We ran r2SCAN+rVV10 on a (112) slab of Pb2KBr5 [I4/mcm, #140] (terminated by half a plane of Br over Br) and found that its surface energy is 0.30 J/m2.

When 2H-WSe2 (under +3% shear between [11-20] and [0001]) is calculated with r2SCAN+D3(BJ), the theoretical smallest direct gap is 1.613 eV. Experiment gives unstrained WSe2 (P63/mmc) a smallest direct gap of 1.62 eV (300 K, piezoreflectance).

When a Se-on-O substitution (Se_O) in AsOF [P2_1, #4] (25% Se doping) is calculated with PBEsol+D3(BJ), the theoretical widest gap near the Fermi level is 2.767 eV and the theoretical gap between filled and empty levels is 2.767 eV.

We ran r2SCAN shifted to the HSE06 gap on GaSr3N3 [P6_3/m, #176] and found that its refractive index at long wavelengths is 2.42, its electronic permittivity is 5.85, its refractive index at 589 nm is 2.72, its birefringence at long wavelengths is 0.427, its birefringence at 589 nm is 0.624 and its onset of direct absorption at 1 per μm is 1.75 eV.

We ran PET-OMAD-S (machine-learned potential) on AuNaO2 [C2/m, #12] and found that its volume is 13.4 Å³/atom.

We ran r2SCAN on Cr4BeCuSe8 [F-43m, #216] and found that its volume is 19.6 Å³/atom.

We ran r2SCAN+rVV10 on amorphous Si:H (18 at.% H, 2.341 g/cc) (remark: a learned potential made the glass) and found that its Cahill-Pohl minimum thermal conductivity at 300 K is 1.1 W/(m K), its Cahill-Pohl minimum thermal conductivity at high temperature is 1.3 W/(m K), its longitudinal speed of sound is 7.40 km/s and its transverse speed of sound is 4.12 km/s.

We ran PET-OMat-S (machine-learned potential) on AlIn6As7 [R3m, #160] and found that its lowest optical phonon at the zone centre (negative if imaginary) is 25.40 cm⁻¹, its mean lattice thermal conductivity at 300 K is 14.04 W/(m K), its lattice thermal conductivity across the c axis at 300 K is 15.01 W/(m K), its lattice thermal conductivity along the c axis at 300 K is 12.10 W/(m K) and its mean lattice thermal conductivity at 300 K with a single isotope of each element is 14.06 W/(m K).